Comparing methods with experiment: entropy at 300 K

monoclinic Ga2S3. Calculations give 143.8 J/(K mol Ga2S3) with PBEsol, 145 J/(K mol Ga2S3) with PET-OMAD-S (machine-learned potential) and 139.8 J/(K mol Ga2S3) with r²SCAN. Experiment gives 142.8 J/(mol K) (standard entropy, monoclinic ordered metal-deficient zinc blende, powder, 298 K, integration of measured heat capacity) and 139.8 J/(mol K) (standard entropy, 298 K).

alpha-GeTe (R3m). Calculations give 87.04 J/(K mol GeTe) with PET-OMAD-S (machine-learned potential) and 89 J/(K mol GeTe) with PBEsol. Measurements give 21.5 cal/(mol K) (standard entropy, 298 K), 89.2 J/(mol K) (standard entropy, 298 K) and 88.9 J/(mol K) (standard entropy, trigonal, 298 K).

CrB-type VB (Cmcm). Calculations give 23.44 J/(K mol VB) with PBEsol and 23.46 J/(K mol VB) with r²SCAN. Measurements give 29.29 J/(mol K) (standard entropy, 298 K).

wurtzite AlN (P63mc). Calculations give 20.84 J/(K mol AlN) with PBEsol, 21.12 J/(K mol AlN) with PET-OMAD-S (machine-learned potential) and 20.26 J/(K mol AlN) with LDA. Measurements give 20.17 J/(mol K) (standard entropy, 298.15 K).

α-quartz GeO2 (P3221). Calculations give 59.55 J/(K mol GeO2) with PET-OMAD-S (machine-learned potential) and 59.13 J/(K mol GeO2) with PBEsol. Experiment gives 55.3 J/(mol K) (standard entropy, hexagonal, 298 K).

MgO (Fm-3m). Calculations give 26 J/(K mol MgO) with r²SCAN, 27.48 J/(K mol MgO) with PBEsol and 28.88 J/(K mol MgO) with PBE. In the lab it is 26.94 J/(mol K) (standard entropy, periclase, 298 K).

nitratine (NaNO3) (R-3c). Calculations give 110.2 J/(K mol NaNO3) with PET-OMAD-S (machine-learned potential) and 112.7 J/(K mol NaNO3) with PBEsol. Experiment gives 116.3 J/(mol K) (standard entropy, 298 K) and 27.8 cal/(mol K) (standard entropy, soda niter, 298 K).

marcasite-type FeSe2. Calculations give 80.07 J/(K mol FeSe2) with PET-OMAD-S (machine-learned potential), 77.58 J/(K mol FeSe2) with r²SCAN and 76.53 J/(K mol FeSe2) with PBEsol. Measurements give 20.76 cal/(mol K) (standard entropy, ferroselite, 298 K) and 86.82 J/(mol K) (standard entropy, 298 K).